Q: What does DFT (PBEsol) give for Ti2NiP2 (P21/m)?
A: The volume is 13.6 Å³/atom.

Task: estimate the MACE-MPA-0 (machine-learned potential) result for shandite-type Sn2Ni3S2 (at a pressure of 7.5 GPa).
Answer: volume 15.2 Å³/atom
As measured, Sn2Ni3S2 (R-3m) at ambient pressure has a volume of 16.25 Å³/atom (diffraction).

Task: estimate the r2SCAN+rVV10 result for PaYBr8 (I-4).
Answer: volume 29.1 Å³/atom

Q: What does r2SCAN+rVV10 give for AuRb3CsCl3 (Pm-3m)?
A: The volume is 38.1 Å³/atom.

Q: What does r2SCAN+rVV10 give for SrLiF3 (Pm-3m)?
A: The volume is 10.9 Å³/atom.

Q: What does DFT (PBEsol) give for wurtzite MgO (P63mc)?
A: The volume is 11.9 Å³/atom.
Experiment gives MgO (Fm-3m) a volume of 9.34 Å³/atom (296 K, diffraction).

Task: estimate the DFT (PBE) result for YPdGa (Pnma).
Answer: volume 19.9 Å³/atom

Q: What does DFT (PBEsol) give for Ni8Ge3Si (Pmm2) (+1.5% uniaxial strain parallel to [010])?
A: The volume is 11.3 Å³/atom.

Task: estimate the AM05 result for wurtzite AlN (P63mc) (at 10 GPa).
Answer: volume 10.0 Å³/atom
Experimentally, AlN (P63mc) at ambient pressure has a volume of 10.43 Å³/atom (diffraction).

Task: estimate the PET-OMAD-S+D3(BJ) (machine-learned potential) result for AlGaP2 (P3m1) (at a pressure of 2 GPa).
Answer: volume 19.3 Å³/atom

Task: estimate the r2SCAN+rVV10 result for AlF3·H2O (Cm).
Answer: volume 9.8 Å³/atom

Q: What does vdW-DF-C09 give for 3R-CaSi2 (R-3m)?
A: The volume is 22.1 Å³/atom.
Experiment gives CaSi2 (P-3m1) a volume of 22.25 Å³/atom (diffraction).

Task: estimate the PET-OMat-S (machine-learned potential) result for ilmenite-type magnesium metatitanate.
Answer: volume 10.5 Å³/atom
As measured, MgTiO3 (R-3) has a volume of 10.25 Å³/atom (diffraction).

Q: What does AM05 give for zinc blende ZnS (F-43m)?
A: The volume is 19.3 Å³/atom.
Experiment gives it a volume of 19.78 Å³/atom (diffraction).

Q: What does DFT (PBE) give for Bi3Mg2Ba3 (P-4m2) (at a pressure of 1.5 GPa)?
A: The volume is 37.5 Å³/atom.

Q: What does DFT (LDA) give for SrSnTe2 (P4/mmm)?
A: The volume is 32.8 Å³/atom.

Task: estimate the DFT (r2SCAN) result for Sc2NiN2 (I4/mmm).
Answer: volume 11.7 Å³/atom

Q: What does r2SCAN+SOC give for zinc-blende BP (F-43m)?
A: The volume is 11.6 Å³/atom.
In the lab, BP (F-43m) shows a volume of 11.77 Å³/atom (diffraction).

Task: estimate the r2SCAN+rVV10 result for Ba3HBr5 (Amm2).
Answer: volume 30.6 Å³/atom

Q: What does DFT (PBEsol) give for fluorite-type purple gold?
A: The volume is 18.0 Å³/atom.
In experiments on it, the volume is 18.00 Å³/atom (diffraction).

Q: What does r2SCAN+D4 give for Ge2Te3I4 (P-3m1)?
A: The volume is 35.8 Å³/atom.

Task: estimate the DFT (r2SCAN) result for FeMnNaAs2 (P42/mmc).
Answer: volume 20.4 Å³/atom

Task: estimate the DFT (r2SCAN) result for tungsten(VI) oxide (P4/nmm) ((001) biaxial strain, ε = -2%).
Answer: volume 13.8 Å³/atom
In experiments on unstrained WO3 (P4/nmm), the volume is 13.83 Å³/atom (diffraction).

Q: What does PW91 give for copper?
A: The volume is 11.8 Å³/atom.
When it is measured, the volume is 11.58 Å³/atom (diffraction).

Q: What does DFT (PBEsol) give for SnSi3 (P3m1)?
A: The volume is 23.3 Å³/atom.

Q: What does rev-vdW-DF2 give for defect chalcopyrite magnesium gallium selenide?
A: The volume is 25.5 Å³/atom.

Task: estimate the PET-OMAD-S (machine-learned potential) result for RhPt (R-3m).
Answer: volume 14.2 Å³/atom

Task: estimate the BLYP result for V3Nb (Fm-3m).
Answer: volume 15.3 Å³/atom

Q: What does DFT (r2SCAN) give for Ta2O3 (R-3)?
A: The volume is 13.6 Å³/atom.

Q: What does DFT (LDA) give for L12 Ir3Ta (Pm-3m)?
A: The volume is 14.3 Å³/atom.
When it is measured, the volume is 14.67 Å³/atom (diffraction).

Task: estimate the DFT (r2SCAN) result for AlNbN2 (P3m1).
Answer: volume 12.0 Å³/atom

Task: estimate the DFT (PBE) result for NaCl-type cadmium telluride.
Answer: volume 28.7 Å³/atom
Experimentally, CdTe (F-43m) has a volume of 34.01 Å³/atom (diffraction).